Simulation summary

Formula & Symmetry & System & Theory & Remark & Result & experimental value \\
\hline
amorphous HfO$_{2}$-BaO-Al$_{2}$O$_{3}$ (molar ratio 70.2:23.4:6.4) & - & - & r²SCAN & a learned potential made the glass & zero-frequency dielectric constant 15.191 & - \\
Lu2TiO5 & C2/c & - & r²SCAN & - & stiffness matrix element C$_{46}$ 14.2 GPa & - \\
tetragonal ordered Mg$_{0.6}$Hg$_{0.4}$Se & I$\bar{4}$m2, No. 119 & - & r²SCAN & - & d$_{h}$ 0.0 pC/N; largest shear piezoelectric strain constant 11.3 pC/N; largest squared coupling factor of the thickness-shear mode 2.7 %; piezoelectric sensing figure of merit of a clamped film 3.0 GV/m & - \\
tetragonal Ag2 Be1 Ge1 O4 & I$\bar{4}$, No. 82 & - & r²SCAN+SOC & The undoped crystal's own electrons and holes change the coefficient by 10 μV/K or more up to 10¹⁹ per cm³ at 900 K, and the second set's often at heavier doping and lower temperature too. Those values, of which some even have their sign reversed, hang on the gap, and on giving electrons and holes the same relaxation time. r2SCAN usually makes a gap too narrow. HSE06 gives these bands a gap of 2.16 eV & undoped electrical conductivity over relaxation time at 600 K 0.0011 ×10¹⁸ per Ω m s; undoped electrical conductivity over relaxation time at 900 K 0.046 ×10¹⁸ per Ω m s & - \\
zinc-blende MgSe & - & V$_{\mathrm{Mg}}$, under the most favorable growth conditions for the defect & r²SCAN+rVV10 with HSE06 band edges & further charges may be stable & E$_{form}$ at the VBM (q = +3) 1.19 eV; E$_{form}$ at the VBM (q = +2) 0.97 eV; E$_{form}$ at the VBM (q = 0) 3.10 eV; E$_{form}$ at the VBM (q = -1) 3.65 eV; E$_{form}$ at the VBM (q = -2) 5.96 eV & - \\
MgZn2Se3 & Cmc21 & (010) surface & r²SCAN+rVV10 & - & γ$_{surf}$ 0.5 J/m² & - \\
tetragonal Bi2 Hf1 Mg1 Ni2 & I$\bar{4}$2d, No. 122 & positive charge carriers (holes) & HSE06+SOC & - & (PF/τ)_max (300 K, abs(S) ≥ 100 μV/K) 2.6 ×10¹⁰ W/(m K² s); (PF/τ)_max (600 K, abs(S) ≥ 100 μV/K) 12 ×10¹⁰ W/(m K² s); (PF/τ)_max (900 K, abs(S) ≥ 100 μV/K) 30 ×10¹⁰ W/(m K² s) & - \\
defect chalcopyrite HgGa$_{2}$Te$_{4}$ & I$\bar{4}$, No. 82 & - & r²SCAN+SOC & The undoped crystal's own electrons and holes change the coefficient by 10 μV/K or more up to 10¹⁸ per cm³ at 900 K, and the second set's often at heavier doping and lower temperature too. Those values hang on the gap, and on giving electrons and holes the same relaxation time. r2SCAN usually makes a gap too narrow. HSE06 gives these bands a gap of 1.25 eV & Seebeck coefficient along a at zero doping and T = 600 K -393 uV/K; Seebeck coefficient along a at zero doping and T = 900 K -312 uV/K; thermoelectric power of the undoped crystal parallel to the c axis at 600 K -403 uV/K; thermoelectric power of the undoped crystal parallel to the c axis at 900 K -258 uV/K & - \\
Pt5HgZn4 & P4/mmm & - & r²SCAN & - & electrical resistivity due to phonon scattering at 300 K in the direction of highest conductivity, calculated with r²SCAN 3.37 micro-ohm cm; ρ$_{max}$/ρ$_{min}$ over crystal directions in r2SCAN 1.40; ρ$_{ph}$(77 K) from Ziman's resistivity formula 0.84 micro-ohm cm; temperature coefficient of the phonon-limited resistivity at 300 K in r2SCAN 0.347 % per K; Drude momentum relaxation time at T = 300 K calculated with r²SCAN 23.2 fs; r2SCAN plasma frequency 7.10 eV & - \\
orthorhombic Cl1 Cu3 I2 & Imm2, No. 44 & - & r²SCAN+rVV10 & - & E$_{hull}$ 52 meV/atom; cohesive energy of the solid 3.06 eV per atom; mass per unit volume 5.55 g/cm^3; ΔH$_{f}$ (incl. SOC) -0.278 eV per atom & - \\
monoclinic Br8 Np1 Pb2 Tl1 & P2/m, No. 10 & - & r²SCAN+U & - & magnitude of m$_{s}$(Np) with SOC 3.65 Bohr magnetons; total spin moment (SOC included) 3.88 μB per formula unit & - \\
rhombohedral CmHI$_{2}$ & R3m, No. 160 & - & r²SCAN+rVV10 & - & average volume per atom 28 Å3/atom & - \\
tetragonal In1 P1 S4 & I$\bar{4}$, No. 82 & F$_{\mathrm{S}}$, under the most favorable growth conditions for the defect & r²SCAN with HSE06 band edges & - & defect formation enthalpy with the Fermi energy at midgap 1.30 eV & - \\
hexagonal Hg1 La1 Pd1 & P$\bar{6}$2m, No. 189 & - & r²SCAN & - & reflectivity for light of wavelength 450 nm 38 %; reflectivity for light of wavelength 550 nm 53 %; reflectivity for light of wavelength 633 nm 58 %; reflectivity for light of wavelength 650 nm 58 % & - \\
Sc6AgIn5 & Cmmm & - & r²SCAN & - & worst-axis ρ$_{0λ}$ 25.4 ×10⁻¹⁶ Ω m² & - \\
tetragonal Be3 Se4 Zn1 & I$\bar{4}$2m, No. 121 & carriers: holes & PBEsol, with HSE06's band energies & - & hole mobility along the highest-mobility axis (full matrix elements) 150 cm2/V·s; ab-plane hole mobility μ$_{h}$ for tetragonal, trigonal or hexagonal symmetry 150 cm2/V·s; μ$_{h}$ along c (tetragonal, trigonal or hexagonal) 130 cm2/V·s; hole mobility weighted by the density-of-states effective mass to the power 3/2 61 cm2/V·s; hole transport lifetime τ$_{tr}$ 52 fs; abs(S) at n$_{h}$ = 10¹⁸ cm⁻³ (same model) 400 uV/K & - \\
monoclinic MoO2 & P21/c & - & HSEsol & - & spin contribution to the Mo magnetic moment 0.42 Bohr magnetons & - \\
monoclinic Ag5 Cu2 & C2/m, No. 12 & - & r²SCAN & - & lightness in the CIE L*a*b* color space 92; a* value 2; b* coordinate in CIELAB colour space 15; metric chroma C*$_{ab}$ 15 & - \\
monoclinic Hg1 Te3 Zn2 & Cc, No. 9 & positive charge carriers (holes) & HSE06+SOC & - & S (300 K, doping 1e+18 cm⁻³) 446 uV/K; S (300 K, doping 1e+19 cm⁻³) 254 uV/K; S (300 K, doping 1e+20 cm⁻³) 94 uV/K; S (300 K, doping 1e+21 cm⁻³) 27 uV/K & - \\
monoclinic As2 O9 Zn4 & P2$_{1}$/c, No. 14 & - & r²SCAN & - & conduction-band effective mass 0.32 mₑ & - \\
monoclinic Te6 Ti2 V1 & C2/m, No. 12 & - & HSE & - & theoretical band gap 0.0 eV & - \\
MgZnBe2S4 & I-4 & - & HSE & - & formation energy per atom -1.2 eV per atom & - \\
Y6CTe3Se2 & C2/m & - & r²SCAN+rVV10 & - & average QTAIM charge of Y 1.68 e; average QTAIM charge of C -2.54 e; average QTAIM charge of Te -1.42 e; average QTAIM charge of Se -1.63 e & - \\
amorphous Hf$_{2}$Y$_{2}$O$_{7}$/4H-SiC interface & - & - & r²SCAN with hybrid band edges & a learned potential made the glass & valence band offset (VBO, barrier for holes from the semiconductor into the insulator) 2.525 eV & - \\
monoclinic Cr3 Se2 Te2 & C2/m, No. 12 & - & r²SCAN & - & average volume per atom 23 Å3/atom & - \\
tetragonal Al1 Ni1 Pt2 & P4/mmm, No. 123 & - & r²SCAN & - & d ln M/d ln V 1.02; K 228 GPa & - \\
La2Pd4GeP3 & P4mm & - & r²SCAN & - & ⟨ε$_{2}$^inter⟩ (800–2500 nm) 19 & - \\
alpha-SnO & P4/nmm, No. 129 & - & HSE12s & - & theoretical band gap 0.2 eV & band gap 0.7 eV \\
tetragonal SnO$_{2}$(100)/rhombohedral Ba$_{3}$V$_{2}$O$_{8}$(01$\bar{1}$2) heterostructure & - & - & r²SCAN+rVV10 with HSE06 band edges & - & valence band offset E$_{v}$(film) − E$_{v}$(substrate) -0.81 eV; conduction band offset E$_{c}$(film) − E$_{c}$(substrate) -3.30 eV & - \\
Ac2O2Se & P63/mmc & - & r²SCAN+rVV10 & - & shear elastic modulus 44 GPa; modulus of elasticity in tension 114 GPa & - \\
monoclinic C$_{17}$H$_{12}$N$_{6}$O$_{3}$S$_{2}$ & C2/c, No. 15 & - & r²SCAN+rVV10 & - & zz component of the S electric-field-gradient tensor in its principal axis system -24.5 ×10²¹ V/m²; S quadrupolar asymmetry parameter η$_{Q}$ 0.77; unsigned quadrupole coupling constant (QCC) of S 41.1 MHz; highest S NQR frequency 22.4 MHz & - \\
Ba3Pt2Au4 & C2/m & - & r²SCAN & - & Pt–Au nearest-neighbor distance 2.69 Å; Ba–Pt nearest-neighbor distance 3.37 Å; Ba–Au nearest-neighbor distance 3.40 Å & - \\